{"compound": "CoNiPd4", "space_group": "Cmmm", "method": "r²SCAN", "density [g/cm3]": 10.9}
{"compound": "YNiSb", "space_group": "F-43m", "measured": "volume 20.96 Å³/atom (diffraction)", "method": "GGA-PBEsol", "average volume per atom [Å3/atom]": 20.5}
{"compound": "HfCrSi", "space_group": "P-62m", "method": "r²SCAN", "principal component of the electric field gradient at the hafnium site [×10²¹ V/m²]": -5.76, "Hf quadrupolar asymmetry parameter η_Q": 0.09, "modulus of the hafnium nuclear quadrupole coupling e²Qq/h [MHz]": 470, "highest pure quadrupole resonance frequency of hafnium [MHz]": 101, "principal component of the electric field gradient at the chromium site [×10²¹ V/m²]": 2.03, "Cr quadrupolar asymmetry parameter η_Q": 0.31}
{"compound": "SrAs", "space_group": "P6̄2m", "system": "O_As, Wyckoff position 4h (1/3, 2/3, 0.21), at the chemical potential limit that most favours the defect", "method": "r2SCAN+rVV10 with HSE06 band edges", "remark": "further charges may be stable", "ΔE_f(q = +1) with the Fermi energy at the VBM [eV]": 2.11, "ΔE_f(q = 0) with the Fermi energy at the VBM [eV]": 2.07, "ΔE_f(q = -1) with the Fermi energy at the VBM [eV]": 2.22}
{"compound": "CdBe₄Te₅", "space_group": "I4̄m2", "system": "absolute temperature 300 K", "method": "r2SCAN+rVV10", "median mean free path of heat-carrying phonons [nm]": 53, "median heat-carrier speed [km s⁻¹]": 1.8, "median phonon lifetime (heat-carrying modes) [ps]": 32}
{"compound": "GaSe", "space_group": "P-6m2", "system": "at 600 K", "method": "r2SCAN+rVV10", "lattice contribution to the thermal conductivity [W/mK]": 8.0, "isotopically pure lattice thermal conductivity [W/mK]": 8.2, "κ_L at 100 nm grain size [W/mK]": 4.7, "thermal diffusivity due to phonons [mm²/s]": 4.8, "C_V per unit volume [MJ/(m³ K)]": 1.66, "heat-capacity-weighted anharmonic linewidth-to-frequency ratio in percent": 1.7}
{"compound": "HfNbMo", "space_group": "Amm2", "method": "r²SCAN", "ε_2^inter(3 eV)": 21, "ε_2^inter(5 eV)": 9.1}
{"compound": "Ti2GeAsTe2", "space_group": "P-4m2", "method": "rVV10", "lowest zone-center optical phonon frequency (negative if imaginary) [cm^-1]": 63.10}
{"compound": "LaAu₃In", "space_group": "Cmcm", "method": "r²SCAN", "reflectivity at 450 nm [%]": 56, "reflectivity at 550 nm [%]": 62, "reflectivity at 633 nm [%]": 69, "reflectivity at 650 nm [%]": 70}
{"compound": "TiPdP", "space_group": "P6̄2m", "method": "r²SCAN", "average Bader volume of Ti [Å^3]": 10.2, "average Bader volume of Pd [Å^3]": 16.3, "average Bader volume of P [Å^3]": 16.7}
{"compound": "(110)-oriented CsCl-type RhBe surface", "method": "r²SCAN", "surface energy σ [J/m^2]": 2.43}
{"compound": "tungsten digermanide (WGe₂)", "space_group": "Pnma", "system": "neutral v_W, at the W-rich extreme", "method": "r²SCAN", "formation energy [eV]": 1.97}
{"compound": "C26H24Cl2CoN4O8", "space_group": "P-1", "method": "r2SCAN+rVV10", "spin splitting between the valence band edges [eV]": 0.21, "fully spin-polarised energy range at the bottom of the conduction band [eV]": 0.01}
{"compound": "3R-tantalum(IV) sulfide", "method": "GGA-PBEsol", "average DOS within approximately ±0.4 eV of the Fermi level [states/eV per atom]": 0.634}
{"compound": "CaPu₃Br₈", "space_group": "R3̄m", "method": "r2SCAN+rVV10", "monolayer thickness t (top to bottom atomic plane) [Å]": 3.36, "lattice strain on going from bulk to free-standing monolayer [%]": -1.1, "layer-to-layer distance in the crystal [Å]": 6.16, "shortest interlayer contact [Å]": 3.83}
{"compound": "Hf3TiCu2", "space_group": "P4mm", "method": "r²SCAN", "ΔH_f [eV/atom]": -0.13}
{"compound": "BaSrFe2O6", "space_group": "Fm-3m", "method": "GGA-PBEsol", "lowest zone-center optical phonon frequency (negative if imaginary) [cm^-1]": 137.8}
{"compound": "disilver trioxide (Ag₂O₃)", "space_group": "Fdd2", "method": "r²SCAN", "m_e* along c [m₀]": 0.84, "effective mass of electrons along the crystallographic a axis [m₀]": 0.85, "electron effective mass along [010] [m₀]": 1.6}
{"compound": "SrLaAgSe₂S", "space_group": "Cmcm", "method": "HSE", "calculated electronic band gap [eV]": 2.31}
{"compound": "pyrochlore gadolinium hafnate", "method": "r²SCAN", "average volume per atom [Å3/atom]": 13.3}
{"compound": "LiYO₂", "space_group": "P4/nmm", "method": "HSE", "calculated lowest direct bandgap [eV]": 2.90}
{"compound": "YWO₄", "space_group": "Cmmm", "method": "r2SCAN+U", "absolute value of the spin moment μ_S at the W site (SOC included) [μB]": 0.43}
{"compound": "Ac (111) (Fm3̄m)/CaAgP (101̄0) (P6̄2m) junction", "method": "r2SCAN+rVV10", "shortest interatomic distance across the interface [Å]": 3.23, "interfacial dipole [eV]": -0.51}
{"compound": "BaSr4O5", "space_group": "C2/m", "method": "r2SCAN+rVV10", "ΔH_f [eV/atom]": -2.98}